First-principles data

| formula | space group | system | theory | remark | result | lab value |
|---|---|---|---|---|---|---|
| NpCsCl6 | R-3m | - | HSE06 | - | calculated E_g (direct) 2.58 eV | - |
| Y13Lu3O24 | P1 | - | HSE06 | - | calculated E_g (direct) 5.54 eV; calculated energy gap including spin-orbit interaction 5.51 eV; calculated smallest direct gap including spin–orbit coupling (SOC) 5.51 eV | - |
| Sn2Rb3Br4Cl3 | Imm2 | - | HSE06 | - | calculated E_g (direct) 2.20 eV; calculated energy gap including spin-orbit interaction 1.99 eV; calculated smallest direct gap including spin–orbit coupling (SOC) 1.99 eV | - |
| MnHC2O3 | P21/c | - | r2SCAN | - | calculated E_g (direct) 1.48 eV | - |
| Mo2WBe3N6 | P3m1 | - | HSE06 | - | calculated E_g (direct) 1.82 eV | - |
| K2V3O8 | P4bm | - | HSE06 | - | calculated E_g (direct) 2.98 eV | optical gap 0.5 eV (in the basal plane, ab-plane reflectance with Kramers-Kronig analysis) |
| C2H9Ag2N2S3Sb | Pc | - | HSE06 | - | calculated E_g (direct) 3.19 eV; calculated energy gap including spin-orbit interaction 3.07 eV; calculated smallest direct gap including spin–orbit coupling (SOC) 3.13 eV | - |
| 3R-molybdenum sulfide selenide | R3m | - | HSE06 | - | calculated E_g (direct) 2.01 eV; calculated energy gap including spin-orbit interaction 1.35 eV | MoSeS (Janus 1H monolayer, P3m1): optical gap 1.75 eV (monolayer, 77 K, photoluminescence) |
| Li5SbO5 | C2/c | - | r2SCAN | - | calculated E_g (direct) 3.48 eV | - |
| PaAu2Rb2Te4 | C2/m | - | r2SCAN+rVV10 | - | calculated E_g (direct) 0.59 eV | - |
| CaFe2O4 | P1 | - | HSE06 | - | calculated E_g (direct) 3.23 eV | CaFe2O4 (orthorhombic, Pnma): band gap 1.9 eV |
| Y2TbNa3Te6 | C2/m | - | HSE06 | 4f levels left out | calculated E_g (direct) 2.46 eV; calculated energy gap including spin-orbit interaction 1.51 eV; calculated smallest direct gap including spin–orbit coupling (SOC) 2.33 eV | - |
| RbSb | P212121 | on the r2SCAN+rVV10 structure | PBE0 | - | calculated E_g (direct) 1.76 eV | band gap 0.88 eV |
| Ca3HfP2Se2 | R-3m | - | r2SCAN+rVV10 | - | calculated E_g (direct) 1.18 eV | - |
| InFeMg3N4 | P2/m | - | r2SCAN | - | calculated E_g (direct) 1.69 eV | - |
| PNF2 | Cmc21 | - | GW (G0W0 from r2SCAN) | - | calculated E_g (direct) 9.66 eV; QP renormalization factor Z_VBM 0.82; quasiparticle renormalization factor Z at the CBM 0.87 | - |
| ZnRuO4 | P2/c | - | GW (G0W0 from HSE06) | - | calculated E_g (direct) 1.14 eV; QP renormalization factor Z_VBM 0.71; quasiparticle renormalization factor Z at the CBM 0.71 | - |
| In2GdNaBr6 | C2 | - | HSE06 | - | calculated E_g (direct) 3.56 eV | - |
| TaIrZnO6 | P4_2nm | - | r2SCAN | - | calculated E_g (direct) 0.41 eV | - |
| germania | Pbcn | - | HSE06 | - | calculated E_g (direct) 4.01 eV; calculated energy gap including spin-orbit interaction 4.01 eV | GeO2 (rutile, P42/mnm): band gap 4.68 eV (10 K, optical absorption), band gap 4.6 eV |
| IrK3Rb2O6 | C2/m | - | HSE06 | - | calculated E_g (direct) 1.37 eV | - |
| NaCeIn2Cl6 | C2/m | - | HSE06 | - | calculated E_g (direct) 4.03 eV | - |
| Ca3Mo2O9 | C2/c | - | HSE06 | - | calculated E_g (direct) 4.08 eV; calculated energy gap including spin-orbit interaction 4.01 eV; ρ_calc 4.49 g/cc; energy relative to competing phases 98 meV per atom | - |
| TiIBr2 | Amm2 | - | HSE06 | - | calculated E_g (direct) 2.32 eV; calculated energy gap including spin-orbit interaction 2.29 eV | - |
| NaCrO5As | C2/c | - | r2SCANh | - | calculated E_g (direct) 0.94 eV; ρ_calc 4.24 g/cc; energy relative to competing phases 30 meV per atom | - |
| C10H20CuN2O6 | P21/c | - | HSE06 | - | calculated E_g (direct) 4.42 eV | - |
| PaRbH2Cl8 | P-1 | - | HSE06 | - | calculated E_g (direct) 4.30 eV; calculated energy gap including spin-orbit interaction 4.12 eV; calculated smallest direct gap including spin–orbit coupling (SOC) 4.12 eV | - |
| HfCuCsS3 | Pnma | - | HSE06 | - | calculated E_g (direct) 1.51 eV; calculated energy gap including spin-orbit interaction 1.51 eV | HfCuCsS3 (Cmcm): band gap 1.7 eV (powder, diffuse reflectance) |
| CsAlSe2O8 | C2/m | - | HSE06 | - | calculated E_g (direct) 5.70 eV; calculated energy gap including spin-orbit interaction 5.62 eV | - |
| Sc2CI2 | P-3m1 | - | r2SCAN+rVV10 | - | calculated E_g (direct) 1.40 eV; calculated energy gap including spin-orbit interaction 0.00 eV | - |
| NbV2O6 | P42/mnm | - | HSE06 | - | calculated E_g (direct) 0.95 eV | - |
| CuTlBr5 | C2/c | - | HSE06 | - | calculated E_g (direct) 1.69 eV; calculated energy gap including spin-orbit interaction 1.39 eV | - |